DFT results

* tetragonal BaMgRuIn2 (P4/mmm): r2SCAN meta-GGA intraband plasma frequency 2.99 eV, Fermi velocity v_F (rms) 4.81 ×10⁵ m/s, λ × ρ_0 29.9 ×10⁻¹⁶ Ω m²
* tetragonal Sc5In2Bi (I4/mcm): r2SCAN meta-GGA intraband plasma frequency 2.02 eV, Fermi velocity v_F (rms) 2.40 ×10⁵ m/s, λ × ρ_0 30.8 ×10⁻¹⁶ Ω m², minimum unscreened plasma frequency 1.98 eV, largest principal plasma frequency 2.04 eV, ρλ product along the best axis 30.8 ×10⁻¹⁶ Ω m²
* Zr5Te (C2/m): r2SCAN meta-GGA intraband plasma frequency 3.37 eV, Fermi velocity v_F (rms) 3.33 ×10⁵ m/s, λ × ρ_0 15.4 ×10⁻¹⁶ Ω m², minimum unscreened plasma frequency 2.96 eV, largest principal plasma frequency 3.55 eV, ρλ product along the best axis 13.4 ×10⁻¹⁶ Ω m²
* orthorhombic HfSi2 (Fddd): r2SCAN meta-GGA intraband plasma frequency 5.90 eV, Fermi velocity v_F (rms) 8.57 ×10⁵ m/s, λ × ρ_0 12.6 ×10⁻¹⁶ Ω m², minimum unscreened plasma frequency 5.56 eV, largest principal plasma frequency 6.19 eV, ρλ product along the best axis 10.9 ×10⁻¹⁶ Ω m²; vs experiment: HfSi2 (Cmcm): plasma energy = 1.5 eV (Drude parameters from optical data collated by Nava et al.)
* tetragonal HfPd6Pt (P4/mmm): r2SCAN meta-GGA intraband plasma frequency 4.02 eV, Fermi velocity v_F (rms) 3.41 ×10⁵ m/s, λ × ρ_0 12.9 ×10⁻¹⁶ Ω m², minimum unscreened plasma frequency 3.79 eV, largest principal plasma frequency 4.13 eV, ρλ product along the best axis 12.9 ×10⁻¹⁶ Ω m²
* monoclinic Mg8Sn2Si (C2/m): r2SCAN meta-GGA intraband plasma frequency 4.84 eV, Fermi velocity v_F (rms) 8.63 ×10⁵ m/s, λ × ρ_0 18.8 ×10⁻¹⁶ Ω m², minimum unscreened plasma frequency 3.51 eV, largest principal plasma frequency 6.28 eV, ρλ product along the best axis 12.0 ×10⁻¹⁶ Ω m²
* hexagonal SrNiSb (P-6m2): r²SCAN+rVV10 intraband plasma frequency 4.16 eV, Fermi velocity v_F (rms) 4.94 ×10⁵ m/s, λ × ρ_0 15.6 ×10⁻¹⁶ Ω m², minimum unscreened plasma frequency 1.90 eV, largest principal plasma frequency 4.91 eV, ρλ product along the best axis 12.0 ×10⁻¹⁶ Ω m²
* orthorhombic Mg6Au5Ge (Cmmm): r2SCAN meta-GGA intraband plasma frequency 6.57 eV, Fermi velocity v_F (rms) 10.2 ×10⁵ m/s, λ × ρ_0 12.3 ×10⁻¹⁶ Ω m², minimum unscreened plasma frequency 6.05 eV, largest principal plasma frequency 7.02 eV, ρλ product along the best axis 11.1 ×10⁻¹⁶ Ω m²
* cubic Fe3Sn (Pm-3m): r2SCAN meta-GGA intraband plasma frequency 5.85 eV, Fermi velocity v_F (rms) 6.79 ×10⁵ m/s, λ × ρ_0 11.5 ×10⁻¹⁶ Ω m², current spin polarisation P 79 %
* Pd4Cu5Au2 (C2/m): r2SCAN meta-GGA intraband plasma frequency 5.57 eV, Fermi velocity v_F (rms) 6.87 ×10⁵ m/s, λ × ρ_0 11.9 ×10⁻¹⁶ Ω m², minimum unscreened plasma frequency 5.04 eV, largest principal plasma frequency 5.95 eV, ρλ product along the best axis 11.1 ×10⁻¹⁶ Ω m²
* orthorhombic Sc5TiAu6 (Immm): r2SCAN meta-GGA intraband plasma frequency 4.49 eV, Fermi velocity v_F (rms) 4.61 ×10⁵ m/s, λ × ρ_0 12.3 ×10⁻¹⁶ Ω m², minimum unscreened plasma frequency 4.31 eV, largest principal plasma frequency 4.67 eV, ρλ product along the best axis 11.4 ×10⁻¹⁶ Ω m²
* Fe4Rh3Pd (P4/mmm): r2SCAN meta-GGA intraband plasma frequency 5.10 eV, Fermi velocity v_F (rms) 4.45 ×10⁵ m/s, λ × ρ_0 12.6 ×10⁻¹⁶ Ω m², minimum unscreened plasma frequency 5.00 eV, largest principal plasma frequency 5.28 eV, ρλ product along the best axis 10.7 ×10⁻¹⁶ Ω m²
* hexagonal Y3Mg3AgZn2 (P-62m): r2SCAN meta-GGA intraband plasma frequency 3.54 eV, Fermi velocity v_F (rms) 3.80 ×10⁵ m/s, λ × ρ_0 15.7 ×10⁻¹⁶ Ω m², minimum unscreened plasma frequency 2.73 eV, largest principal plasma frequency 4.77 eV, ρλ product along the best axis 8.91 ×10⁻¹⁶ Ω m²
* HoRhGe (Pnma): r2SCAN meta-GGA intraband plasma frequency 3.11 eV, Fermi velocity v_F (rms) 4.24 ×10⁵ m/s, λ × ρ_0 22.5 ×10⁻¹⁶ Ω m², minimum unscreened plasma frequency 2.68 eV, largest principal plasma frequency 3.58 eV, ρλ product along the best axis 16.4 ×10⁻¹⁶ Ω m²
* hexagonal Y3PdAl3Sn2 (P-62m): r2SCAN meta-GGA intraband plasma frequency 3.17 eV, Fermi velocity v_F (rms) 4.48 ×10⁵ m/s, λ × ρ_0 24.3 ×10⁻¹⁶ Ω m², minimum unscreened plasma frequency 2.69 eV, largest principal plasma frequency 3.39 eV, ρλ product along the best axis 21.3 ×10⁻¹⁶ Ω m²
* CoGa3 (Cmcm): r2SCAN meta-GGA intraband plasma frequency 2.62 eV, Fermi velocity v_F (rms) 4.43 ×10⁵ m/s, λ × ρ_0 34.7 ×10⁻¹⁶ Ω m², minimum unscreened plasma frequency 2.07 eV, largest principal plasma frequency 2.90 eV, ρλ product along the best axis 28.4 ×10⁻¹⁶ Ω m²
* monoclinic AuTe2Br (Cm): r²SCAN+rVV10 intraband plasma frequency 0.88 eV, Fermi velocity v_F (rms) 3.61 ×10⁵ m/s, λ × ρ_0 243 ×10⁻¹⁶ Ω m², minimum unscreened plasma frequency 0.38 eV, largest principal plasma frequency 1.10 eV, ρλ product along the best axis 175 ×10⁻¹⁶ Ω m²
* tetragonal Ti2Ir2Au (P4/mbm): r2SCAN meta-GGA intraband plasma frequency 4.02 eV, Fermi velocity v_F (rms) 4.43 ×10⁵ m/s, λ × ρ_0 14.3 ×10⁻¹⁶ Ω m², minimum unscreened plasma frequency 3.76 eV, largest principal plasma frequency 4.14 eV, ρλ product along the best axis 14.3 ×10⁻¹⁶ Ω m²
* Ag2Au3 (I4/mmm): r2SCAN meta-GGA intraband plasma frequency 8.22 eV, Fermi velocity v_F (rms) 13.0 ×10⁵ m/s, λ × ρ_0 9.82 ×10⁻¹⁶ Ω m², minimum unscreened plasma frequency 7.50 eV, largest principal plasma frequency 8.56 eV, ρλ product along the best axis 8.94 ×10⁻¹⁶ Ω m²
* CaPtAl (Pnma): r2SCAN meta-GGA intraband plasma frequency 4.15 eV, Fermi velocity v_F (rms) 5.48 ×10⁵ m/s, λ × ρ_0 16.5 ×10⁻¹⁶ Ω m², minimum unscreened plasma frequency 2.98 eV, largest principal plasma frequency 5.23 eV, ρλ product along the best axis 10.1 ×10⁻¹⁶ Ω m²
* tetragonal CuAu2Zn (I4/mmm): r2SCAN meta-GGA intraband plasma frequency 9.32 eV, Fermi velocity v_F (rms) 13.7 ×10⁵ m/s, λ × ρ_0 7.81 ×10⁻¹⁶ Ω m², minimum unscreened plasma frequency 9.31 eV, largest principal plasma frequency 9.35 eV, ρλ product along the best axis 7.73 ×10⁻¹⁶ Ω m²